At the rev-vdW-DF2 level, BaGa2Se4 (I422) shows a volume of 28.7 Å³ per atom.
According to r2SCAN, Na2C2O4(CO3) (P21/m) has a volume of 13.7 Å³ per atom.
According to WC, ordered Ta0.5Nb0.5C (P4/mmm) has a volume of 11.0 Å³ per atom.
At the PBE level, rock-salt ZrC (Fm-3m) shows a volume of 13.1 Å³ per atom. Experimentally, ZrC (Fm-3m) has a volume of 12.98 Å³/atom (298 K, diffraction).
At the optB88-vdW level, HfSiC2 (P3m1) (-1.6% biaxial strain in the (0001) plane) shows a volume of 13.0 Å³ per atom.
At the r2SCAN level, spinel Y2MgS4 shows a volume of 24.7 Å³ per atom.
At the PBE level, CdZn2Se2Te (P3m1) shows a volume of 27.4 Å³ per atom.
At the r2SCAN level, MgAuGa4 (I4/mcm) shows a volume of 18.4 Å³ per atom.
At the PBE level, cubic perovskite RbZnF3 (Pm-3m) (+1.5% biaxial strain in the (111) plane) shows a volume of 15.0 Å³ per atom. When unstrained RbZnF3 (P63/mmc) is measured, the volume is 14.50 Å³/atom (diffraction).
At the r2SCAN+rVV10 level, Sr2GaHf2N5 (P3m1) shows a volume of 13.7 Å³ per atom.
According to vdW-DF-cx, LiNbO2 (P63/mmc) has a volume of 9.6 Å³ per atom. In the lab, it shows a volume of 9.66 Å³/atom (diffraction).
According to PBE, Hf2NbCN2 (P3m1) has a volume of 11.5 Å³ per atom.